Simulation summary

With r2SCAN+rVV10, corrected for spin-orbit coupling, we obtain for orthorhombic NaIn(TeO3)2 (space group Pbca, no. 61) a formation enthalpy of -1.50 eV/atom.
With r2SCAN meta-GGA, we obtain for tetragonal La2Ni4AuP3 (space group P-4m2, no. 115) a mean net atomic charge of La from Bader analysis of 1.59 e, a mean net atomic charge of Ni from Bader analysis of -0.03 e, a mean net atomic charge of Au from Bader analysis of -0.60 e and a mean net atomic charge of P from Bader analysis of -0.81 e.
Calculations on C8H7F3O6PbS (space group P-1) with r2SCAN+rVV10 yield an effective mass of electrons of 4.90 m0.
With HSE06 + SOC, we obtain for conduction electrons in tetragonal BaBi4O6Br2 (space group I4/mmm, no. 139) a max. power factor/τ (Seebeck magnitude ≥ 100 μV/K, T = 600 K) of 6.6 ×10¹⁰ W/(m K² s) and a max. power factor/τ (Seebeck magnitude ≥ 100 μV/K, T = 900 K) of 11 ×10¹⁰ W/(m K² s).
With r2SCAN+rVV10, we obtain for triclinic C10H10Cl6N2O2U (space group P-1, no. 2) a volume per atom of 14.2 Å³ per atom. In experiments on it, the volume is 14.89 Å³/atom (293 K, diffraction).
Calculations on orthorhombic Sr2Sn (space group Pnma, no. 62) with r2SCAN + SOC (remark: The undoped crystal's own electrons and holes change the coefficient by 10 μV/K or more up to 10¹⁸ per cm³ at 600 K and up to 10¹⁹ at 900 K, and the second set's often at heavier doping and lower temperature too. Those values, of which some even have their sign reversed, hang on the gap, and on giving electrons and holes the same relaxation time. r2SCAN usually makes a gap too narrow. HSE06 gives these bands a gap of 0.57 eV) yield an undoped c-axis Seebeck coefficient at 300 K of -530 μV K⁻¹, an undoped c-axis Seebeck coefficient at 600 K of -412 μV K⁻¹ and an undoped c-axis Seebeck coefficient at 900 K of -373 μV K⁻¹.
Calculations on BaTa(PO4)2 (space group C2/m) with HSE06 hybrid DFT yield a max abs(m) in Ta atomic spheres of 0.39 Bohr magnetons.
With DFT (PBEsol), we obtain for tetragonal ThCr2Ge2 (space group I4/mmm, no. 139) a density of states within about 0.2 eV of the Fermi energy of 0.691 states/eV per atom and a largest local magnetic moment (spin contribution) of 2.318 Bohr magnetons.